Calculated properties

Within HSE06, NiAgIn4 (space group #123) (P = 6 GPa) is found to have a volume per atom of 20.3 Å³ per atom.

Within PBEsol, Fr2LiScBr2Cl4 (space group #139) is found to have a volume per atom of 28.4 Å³ per atom.

Within r2SCAN+rVV10, Ta6P (space group #63) (spin-restricted) is found to have a volume per atom of 17.1 Å³ per atom.

Within r2SCAN, Ta3PdAl2C (space group #227) is found to have a volume per atom of 14.5 Å³ per atom.

Within SOGGA11, RuRhPt2Al4 (space group #99) is found to have a volume per atom of 13.9 Å³ per atom.

Within r2SCAN, CrSi (space group #198) is found to have a volume per atom of 12.3 Å³ per atom. In experiments on CrSi (P213), the volume is 12.33 Å³/atom (diffraction).

LiGa(BO3)(OH)·H2O (space group #9) was studied in r2SCAN+rVV10, where its volume per atom equals 10.6 Å³ per atom.

Within EAM (force field), W7Co6 (space group #166) ((10-10) biaxial strain, ε = -1.2%) is found to have a volume per atom of 14.0 Å³ per atom.

Within r2SCAN+rVV10, Ba5Bi2O2 (space group #9) is found to have a volume per atom of 35.5 Å³ per atom.

MgSnO3 (space group #62) was studied in MACE-MPA-0 (machine-learned potential), where its volume per atom equals 11.4 Å³ per atom.

Within rVV10, HfTaS2Se2 (space group #10) is found to have a volume per atom of 22.7 Å³ per atom.

M-type ErTaO4 was studied in r2SCAN, where its volume per atom equals 12.0 Å³ per atom. Experimentally, ErTaO4 (P2/c) has a volume of 12.17 Å³/atom (diffraction).

Within r2SCAN+rVV10, Tl3PbPu2Te6 (space group #12) is found to have a volume per atom of 35.2 Å³ per atom.

Within r2SCAN+rVV10, TlSnIF2 (space group #11) is found to have a volume per atom of 26.4 Å³ per atom.

GeTa3(PO4)6 (space group #146) was studied in r2SCAN, where its volume per atom equals 13.7 Å³ per atom.

Within r2SCAN, La3TiIn12 (space group P4/mmm) is found to have a volume per atom of 25.7 Å³ per atom.

cubic perovskite BaMnO3 was studied in r2SCAN+U, where its volume per atom equals 11.9 Å³ per atom. Measurements on BaMnO3 (P63/mmc) find a volume of 13.03 Å³/atom (diffraction).

Within r2SCAN, Mg2CdZn3O6 (space group #156) is found to have a volume per atom of 10.1 Å³ per atom.

SnH6C2OSF2 (space group #2) was studied in r2SCAN+rVV10, where its volume per atom equals 11.4 Å³ per atom. When it is measured, the volume is 11.90 Å³/atom (100 K, diffraction).

NbVCu2Si4 (space group #99) was studied in r2SCAN, where its volume per atom equals 13.2 Å³ per atom.

K2Pd (space group #191) was studied in rMS-RPBEl, where its volume per atom equals 33.2 Å³ per atom.

Ca8GaGe2 (space group #12) was studied in r2SCAN, where its volume per atom equals 30.6 Å³ per atom.

Eu2Si (space group #62) was studied in r2SCAN, where its volume per atom equals 28.9 Å³ per atom. Experiment gives it a volume of 30.87 Å³/atom (diffraction).

ZrB3 (space group #166) was studied in r2SCAN, where its volume per atom equals 9.3 Å³ per atom.